Calculated properties

DFT-r2SCAN gives Y3Zn8 (space group #71) a colour CIELAB (L*) of 77, a colour CIELAB (a*) of 8, a colour CIELAB (b*) of 17 and a colour CIELAB (C*) of 18.

DFT-r2SCAN predicts that CaReN3 (space group #15) has an energy above hull of 0.0 meV/atom, a cohesive energy of 5.50 eV/atom, a density of 5.76 g/cm³ and a formation energy with spin-orbit coupling of -0.683 eV/atom.

r2SCAN+rVV10 gives non-crystalline Si26.1Al10.3Ba3.2O39.9N20.6 (remark: a learned potential made the glass) a harmonic heat capacity (500 K) of 0.844 J/(g K) and a harmonic heat capacity (600 K) of 0.897 J/(g K).

r2SCAN+D3(BJ) gives NbSnS2Se2 (space group P-3m1) (+2.4% biaxial strain in the (0001) plane, other dimensions held) a theoretical band gap of 0.00 eV.

DFT-r2SCAN predicts that ZrTi2Zn (space group #123) has a plasma frequency of 2.28 eV, a rms Fermi velocity of 2.33 ×10⁵ m/s, a resistivity times mean free path of 24.6 ×10⁻¹⁶ Ω m², a lowest plasma frequency of 2.25 eV, a highest plasma frequency of 2.35 eV and a resistivity times mean free path along best axis of 24.0 ×10⁻¹⁶ Ω m².

DFT-r2SCAN predicts that Zr3Mn2Pt (space group P4/mmm) has a plasma frequency of 3.75 eV, a rms Fermi velocity of 3.18 ×10⁵ m/s, a resistivity times mean free path of 11.9 ×10⁻¹⁶ Ω m², a lowest plasma frequency of 1.40 eV, a highest plasma frequency of 4.49 eV and a resistivity times mean free path along best axis of 8.41 ×10⁻¹⁶ Ω m².

r2SCAN shifted to the HSE06 gap predicts that HoNiBi (space group #216) has a direct absorption at 589 nm of 50 per μm and an efficiency of an ideal solar cell 0.5 μm thick by direct absorption of 2.7 %.

DFT-HSE06 predicts that beta-TaNO (sheared by +1.5% between the [001] and [010] axes) has a theoretical smallest direct gap of 3.380 eV, an energy relative to the unstrained cell of 0.895 meV/atom and a shear stress of 1.800 GPa. In the lab, unstrained TaNO (P21/c) shows a smallest direct gap of 2.67 eV (powder, optical).

DFT-r2SCAN gives PtGeS (space group #29) (remark: without LO-TO splitting) a top optical phonon of 364 cm⁻¹.

DFT-r2SCAN gives Ga 2p in Cu2Ga2Se3S (space group #5) (reference: gallium, in space group 64) a binding energy from the valence band top of 1117.52 eV, a binding energy shift of 1.12 eV, an initial state part of the shift of 0.37 eV and a screening part of the shift of 0.75 eV.

rMS-RPBEl gives MnRh4CuGa2 (space group #123) (remark: doubtful: it includes the strain energy of another functional's geometry) an energy of formation of -0.52 eV per atom.

DFT-r2SCAN gives TlCuPO4 (space group #15) (calculated at 600 K) a cubic forces at classical thermal displacements percent of harmonic of 21, a four phonon percent of heat carrying phonons scattering of 33 and a tunnelling percent of conductivity of 51.

DFT-r2SCAN predicts that La3Zn2In4 (space group C2/m) has a nearest neighbours (Zn–In) of 2.70 Å, a nearest neighbours (La–Zn) of 3.27 Å and a nearest neighbours (La–In) of 3.37 Å.

HSE06 + SOC gives Sr5Bi3F (space group #140) a undoped conductivity over relaxation time (300 K) of 0.30 ×10¹⁸ per Ω m s, a undoped conductivity over relaxation time (600 K) of 0.89 ×10¹⁸ per Ω m s and a undoped conductivity over relaxation time (900 K) of 1.8 ×10¹⁸ per Ω m s.

DFT-r2SCAN gives Y4Zr3O12 (space group #2) a bulk modulus of 171 GPa.

r2SCAN+rVV10 gives non-crystalline germanium-tellurium-selenium (31 at.% Ge, 48 at.% Te and 21 at.% Se) (remark: a learned potential made the glass; this method failed its lab check; its conductivities tend to be low) a Allen-Feldman thermal conductivity (600 K) of 0.126 W/(m K).

DFT-HSE06 gives the (100) surface of Ti5In2Bi (space group I4/mmm) (6.3 Å film) a density of states within about 0.2 eV of the Fermi level of 0.780 states/eV per atom.

DFT-r2SCAN gives CuAl (space group #62) a plasma energy (a) of 7.2 eV, a plasma energy (b) of 6.8 eV and a plasma energy (c) of 6.8 eV.

DFT-PBEsol predicts that AgYSSe (space group #160) (constrained to the NaYSSe lattice) has a theoretical band gap of 1.43 eV.

DFT-r2SCAN gives Ca2MgIr2In3 (space group #8) a shear modulus of 31.6 GPa, a Young's modulus of 82.1 GPa, a Poisson ratio of 0.30, a density of 7.76 g/cm³, a hydrostatic bulk modulus of 67.3 GPa and a universal anisotropy index of 0.89.

r2SCAN + SOC predicts that p-type carriers in alpha-boron suboxide has a Seebeck coefficient at 600 K (doping 1e+18 per cm³) of 634 μV/K, a Seebeck coefficient at 600 K (doping 1e+19 per cm³) of 437 μV/K, a Seebeck coefficient at 600 K (doping 1e+20 per cm³) of 247 μV/K and a Seebeck coefficient at 600 K (doping 1e+21 per cm³) of 113 μV/K.

r2SCAN+rVV10 gives C10H12Cl2CuN4O2 (space group #2) an energy of formation of -0.21 eV per atom.

DFT-PBEsol gives Ta2RhAu3 (space group #6) a density of states within about 0.4 eV of the Fermi level of 0.683 states/eV per atom, a highest zone-centre vibration of the computed cell of 189.3 cm⁻¹ and an energy of mixing from TaRh2 and TaAu2 in the Cmcm structure of 23.83 meV/atom.

DFT-HSE06 gives CaMg14TiO16 (space group #47) a sizes of the largest moments within atomic spheres (Ti) of 1.26 μB.